When NbMn2 (P63/mmc) is measured, the formation enthalpy is -45.04 kJ/mol (C14 Laves, MgZn2-type, 298 K, drop isoperibolic calorimetry in Ni bath). HSEsol gives NbMn2 (P63/mmc) a ΔEf of 0.13 eV atom⁻¹.
PET-OMat-S+D3(BJ) (machine-learned potential) gives AuS2I (C222_1) a ΔEf of -0.15 eV atom⁻¹.
r2SCAN+rVV10 gives ordered MoS0.5Te0.75Se0.75 (Pm) a ΔEf of -0.63 eV atom⁻¹.
PBEsol predicts that the magnesium mercury selenide Mg5Hg2Se7 (R3m) has a ΔEf of -0.92 eV atom⁻¹.
r2SCAN gives the vanadium chromium aluminum boride VCrAlB2 (Cmcm) a ΔEf of -0.52 eV atom⁻¹.
LDA gives intermetallic Sr6ZnGa (Cmmm) a ΔEf of -0.15 eV atom⁻¹.
r2SCAN+rVV10 predicts that a random alloy of Sb2S2.688Se0.312 (Pnma) has a ΔEf of -0.31 eV atom⁻¹.
Measurements on NaBH4 (Fm-3m) find a formation enthalpy of -188.6 kJ/mol (298 K). rev-vdW-DF2 predicts that NaBH4 (P42/nmc) has a ΔEf of -0.34 eV atom⁻¹.
AM05 predicts that ordered Mo0.5W0.5Pt5 (C2/m) (remark: doubtful: it includes the strain energy of another functional's geometry) has a ΔEf of -0.21 eV atom⁻¹.
r2SCAN+U predicts that Ba3BiFeTi3O12 (R3m) has a ΔEf of -2.94 eV atom⁻¹.
PBEsol gives the ruthenium germanide Ru2Ge (P6_3/mmc) (remark: doubtful) a ΔEf of 0.08 eV atom⁻¹.
r2SCAN predicts that YAlWO6 (P-31c) has a ΔEf of -3.07 eV atom⁻¹.
r2SCAN gives Mn5Si3N8 (P-4) a ΔEf of -0.87 eV atom⁻¹.
r2SCAN-L gives Hf6Ga2C (P4/mmm) (remark: doubtful: it includes the strain energy of another functional's geometry) a ΔEf of -0.38 eV atom⁻¹.
r2SCAN predicts that the barium calcium arsenide Ba2CaAs2 (Cmc2_1) has a ΔEf of -1.38 eV atom⁻¹.
r2SCAN predicts that Fe4Ir (R-3m) has a ΔEf of -0.13 eV atom⁻¹.